SnNiCuSe4 in Imma was studied in HSE06, where its theoretical bandgap energy equals 0.00 eV.

palladium diselenide in Pnnm was studied in HSE06, where its theoretical bandgap energy equals 0.00 eV. In the lab, PdSe2 (Pbca) shows a band gap of 0.4 eV (powder, resistivity).

Ni2PdHfGe2 in P4mm ((001) biaxial strain, ε = +3%) was studied in LDA, where its theoretical bandgap energy equals 0.00 eV.

Within PBEsol+SOC, Zn2RhCoHf8 in I4/mmm is found to have a theoretical bandgap energy of 0.00 eV.